Calculated properties

Mg2SnSiN4 [Pc] by GGA-PBEsol -> static dielectric constant 9.5
B2 ruthenium aluminide [Pm-3m], -2.25% biaxial strain in (111), no Poisson relaxation by GGA-PBE -> bulk resistivity × MFP, basal plane 5.361 10⁻¹⁶ Ω m², ρλ figure of merit for c-axis transport 5.533 10⁻¹⁶ Ω m², total energy per atom referenced to zero strain 22.94 meV/atom, average in-plane stress (σxx + σyy)/2 (tensile > 0) -12.63 GPa
Mo1 N3 Y1 [Pna21] by r²SCAN -> average volume per atom 12.2 A^3/atom
As1 Mg1 Na1 [P4/nmm] by HSE -> average volume per atom 23.0 A^3/atom; vs experimental value: volume = 23.18 Å³/atom (diffraction)
Os3Ga2Ge3 [P-4n2] by r²SCAN -> formation energy -0.10 eV atom⁻¹
Fe2 Mn3 Se6 [P-3m1] by HSE -> calculated electronic band gap 0.38 eV
B2 Ga1 N2 P1 [P3m1], with the lattice vectors of AlB2N2P by DFT-LDA -> calculated electronic band gap 0.43 eV
zinc hydroxyfluoride (Zn(OH)F) [P3m1] by r2SCAN+rVV10 -> mass density 4.45 g/cm³, energy relative to competing phases 41 meV/atom, crystal binding energy relative to isolated atoms 3.75 eV atom⁻¹